First-principles data

Compound	Space group	Method	Remark	Result	experiment
OsAgLi2Cl8	P-1	HSE06	-	theoretical smallest valence-to-conduction band separation at the same k-point 0.81 eV	-
InS	Pnnm	HSE06	-	theoretical smallest valence-to-conduction band separation at the same k-point 2.36 eV; bandgap calculated with spin–orbit coupling (SOC) 2.35 eV	smallest direct gap 2.58 eV (orthorhombic, single crystal, 10 K, optical absorption), band gap 2.07 eV (β, orthorhombic, indirect)
RuMgLa2O6	R-3	HSE06	-	theoretical smallest valence-to-conduction band separation at the same k-point 2.09 eV	-
Ru2LaBa3O9	P6_3/mmc	HSE06	-	theoretical smallest valence-to-conduction band separation at the same k-point 1.66 eV	-
SmRbSe2	R-3m	HSE06	4f levels left out	theoretical smallest valence-to-conduction band separation at the same k-point 3.34 eV; bandgap calculated with spin–orbit coupling (SOC) 2.50 eV	-
K4P21I	Cmcm	HSE06	-	theoretical smallest valence-to-conduction band separation at the same k-point 1.93 eV; bandgap calculated with spin–orbit coupling (SOC) 1.79 eV; theoretical lowest direct energy gap with spin–orbit effects 1.93 eV	-
C15H10F3N5O2	P-1	r2SCAN+rVV10	-	theoretical smallest valence-to-conduction band separation at the same k-point 1.78 eV	-
Mo2PrSbO9	C2/c	HSE06	4f levels left out	theoretical smallest valence-to-conduction band separation at the same k-point 4.34 eV; bandgap calculated with spin–orbit coupling (SOC) 4.29 eV; theoretical lowest direct energy gap with spin–orbit effects 4.33 eV	-
UO8H7P3	P2_12_12_1	r2SCAN	-	theoretical smallest valence-to-conduction band separation at the same k-point 2.69 eV; bandgap calculated with spin–orbit coupling (SOC) 2.38 eV	-
Mg4SnGeS6	P-3m1	HSE06+D3	-	theoretical smallest valence-to-conduction band separation at the same k-point 2.03 eV; ρ_calc 3.63 g/cc; signed distance to the hull of all other phases (positive above) 94 meV/atom	-
Hg2BrF3	C2/m	HSE06	-	theoretical smallest valence-to-conduction band separation at the same k-point 2.60 eV; bandgap calculated with spin–orbit coupling (SOC) 2.37 eV; theoretical lowest direct energy gap with spin–orbit effects 2.52 eV	-
Aurivillius-phase Ta2Bi2BaO9	I4/mmm	HSE06	-	theoretical smallest valence-to-conduction band separation at the same k-point 3.97 eV; bandgap calculated with spin–orbit coupling (SOC) 3.23 eV	-